| Compound | Symmetry | Case | experimental value | Method | Remark | Result |
|---|---|---|---|---|---|---|
| Heusler Co2FeSi | - | sheared by +5.4% between the [001] and [110] axes | unstrained Co2FeSi (L2_1 Heusler, Fm-3m): saturation moment per atom 1.492 μB (5 K, SQUID magnetometry) | DFT-LDA | - | magnetic moment per atom 1.24 μB per atom |
| MgCN2 | R-3m | -1% uniaxial strain along [11-20] | - | PET-MAD-S 1.6 (machine-learned potential) | - | average volume per atom 10.8 Å3/atom |
| CuPt-ordered InGaAs2 | R3m | - | Ga0.5In0.5As (alloy, F-43m): band gap 0.75 eV | r²SCAN | doubtful: the gap is so narrow that the bands may be crossed or inverted | calculated E_g^dir 0.104 eV |
| Sc6Ir7Al16 | Fm-3m, No. 225 | - | - | r²SCAN | - | average Bader charge of Sc 1.45 e; average Bader charge of Ir -5.20 e; average Bader charge of Al 1.73 e |
| indium(101) (I4/mmm)/LaCu2(10-11) (P6/mmm) interface | - | - | - | r2SCAN+rVV10 | - | ideal work of separation (W_sep) 1.96 J m-2; d_min (film–substrate) 2.63 Å; ΔΦ (In relative to LaCu2) 0.869 eV |
| 3R-NbS2 | R3m | +1% biaxial strain in the (0001) plane, other dimensions held | - | HSE06+D3(BJ) | - | DOS near E_F (about ±0.2 eV) 0.732 states/eV per atom; avg. Fermi velocity v_F 2.863 10⁵ m/s; strain energy per atom 2.957 meV atom⁻¹; mean in-plane stress σ_∥ (positive = tensile) 2.724 GPa |
| MgIrP | P2_1/c, No. 14 | - | - | r²SCAN | - | Bader volume averaged over Mg sites 5.7 Å3; Bader volume averaged over Ir sites 24.3 Å3; Bader volume averaged over P sites 16.4 Å3 |
| LaNd3Al4O12 | R32, No. 155 | - | - | r²SCAN | - | electron effective mass m_n* (density of states) 1.3 mₑ; effective density of states in the conduction band at room temperature 3.9e+19 per cm³; energy of the next conduction band above the lowest one 0.00 eV; m_h 1.9 mₑ; hole DOS mass m_dh 5.5 mₑ; effective density of states in the valence band at room temperature 3.2e+20 per cm³ |
| cubic RuTe2 | - | vacancy on the Ru sublattice (V_Ru) | - | r2SCAN with HSE06 band edges | further charges may be stable | number of unpaired electrons in the +2 charge state 2 |
| I41md NbP(001) on P2/c NiWO4(010) | - | - | - | r2SCAN+rVV10 | - | d_min (film–substrate) 2.05 Å |
| ordered Sr0.5Ca0.5CO3 | Pmc2_1, No. 26 | La-on-Ca substitution (La_Ca) | - | HSE | further charges may be stable | (1+/1-) CTL above the VBM 5.19 eV; (1+/1-) CTL below the CBM 1.60 eV |
| MgNi3O7 | P-1, No. 2 | - | - | HSE | - | calculated band gap E_g 2.73 eV |
| SbOF | P2_1/c, No. 14 | - | - | r2SCAN+rVV10 | - | calculated lowest direct bandgap 3.61 eV |
| Ba2NiTe3O12 | R-3m, No. 166 | - | - | r2SCAN+U | - | elastic constant C11 202 GPa; elastic constant C12 40.9 GPa; elastic constant C13 44.1 GPa; elastic constant C33 167 GPa; elastic constant C44 28.6 GPa; elastic constant C14 -1.0 GPa |
| AgBO2 | C2/m, No. 12 | neutral vacancy on the O sublattice (V_O) (site 1 of 2), 32-atom supercell | - | r2SCAN+D4 | - | calculated largest spacing between adjacent energy levels near the Fermi level 1.769 eV; calculated HOMO-LUMO gap 1.769 eV |
| Ga2Al2Sn | P4/mbm, No. 127 | - | - | r²SCAN | - | calculated band gap with SOC 0.00 eV |
| CaInSe2(110) | Fd-3m, No. 227 | - | - | r2SCAN+rVV10 | - | surface energy per unit area 0.39 J m-2 |
| FeCuZn2 | R-3m, No. 166 | - | - | r²SCAN | - | magnetic moment per atom 0.00 μB per atom |
| CuGa3As2Te2 | P-4m2, No. 115 | - | - | DFT-LDA | - | average volume per atom 24.1 Å3/atom |
| Ta7Pt | I4/mmm, No. 139 | - | - | HSE | - | lowest Γ-point phonon frequency excluding acoustic modes (imaginary reported as negative) 98.73 cm^-1 |
| Pd6Si2B | P-62m | - | - | r²SCAN | - | 450 nm reflectance 55 %; 550 nm reflectance 47 %; 633 nm reflectance 45 %; 650 nm reflectance 45 % |
| TiCoAs | Pnma, No. 62 | - | - | r²SCAN | - | shear modulus 103 GPa; modulus of elasticity 263 GPa |
| Ca4Ti3O10 | Pbca | - | - | r²SCAN | - | F_vib(50 K) 63 meV atom⁻¹; F_vib(100 K) 62 meV atom⁻¹; F_vib(200 K) 54 meV atom⁻¹; F_vib(298 K) 38 meV atom⁻¹; F_vib(600 K) -48 meV atom⁻¹; F_vib(1000 K) -217 meV atom⁻¹ |
| CoReF6 | R-3, No. 148 | - | - | HSE | - | magnitude of the largest Co magnetic moment within atomic spheres 2.65 Bohr magnetons; magnitude of the largest Re magnetic moment within atomic spheres 1.51 Bohr magnetons |
| Ba3Y2WO9 | Immm, No. 71 | - | - | r²SCAN | has imaginary modes | high-frequency dielectric constant ε_∞ 4.31; refractive index 2.08; birefringence Δn 0.001; sub-bandgap reflectance 0.122; electronic polarisability 29.2 Å³ per formula unit; largest ω_LO among the polar modes 822 cm^-1 |
| titanium disilicide (010) (Cmcm)/LaNi2(100) (Fd-3m) interface | - | - | - | r2SCAN+rVV10 | - | ideal work of separation (W_sep) 3.99 J m-2; d_min (film–substrate) 2.21 Å; ΔΦ (TiSi2 relative to LaNi2) 1.81 eV |
| Y2Nb4Al3N3 | C2/c, No. 15 | - | - | r²SCAN | - | principal EFG component V_zz at the Y site 2.98 ×10²¹ V/m²; (V_xx − V_yy)/V_zz at the Y site 0.12 |
| Ta | Im-3m, No. 229 | uniaxial [111] strain of +2.4%, laterally clamped | - | HISS+SOC | - | DOS near E_F (about ±0.2 eV) 1.053 states/eV per atom; avg. Fermi velocity v_F 6.648 10⁵ m/s; strain energy per atom 10.28 meV atom⁻¹; uniaxial stress σ (positive in tension) 7.423 GPa |
| C10H8Cu3I3N2S | P-1, No. 2 | - | - | r2SCAN+rVV10 | - | effective mass of electrons 5.40 mₑ |
| GdAmV2O8 | I-4m2, No. 119 | - | - | HSE | - | calculated band gap E_g 2.97 eV |
| CuAsTe3 | Cmc21 | - | - | HSE | - | calculated lowest direct bandgap 0.52 eV; calculated band gap with SOC 0.07 eV; calculated minimum vertical band gap in the presence of SOC 0.32 eV |
| Sc3Pd2Cu | P4/mmm | - | - | HSE | - | DOS near E_F (about ±0.2 eV) 0.564 states/eV per atom; modulus of rigidity (Hill average) 49.69 GPa; E_Hill 129.0 GPa; single-crystal elastic constant C11 183.5 GPa; single-crystal elastic constant C12 65.16 GPa; single-crystal elastic constant C13 70.95 GPa |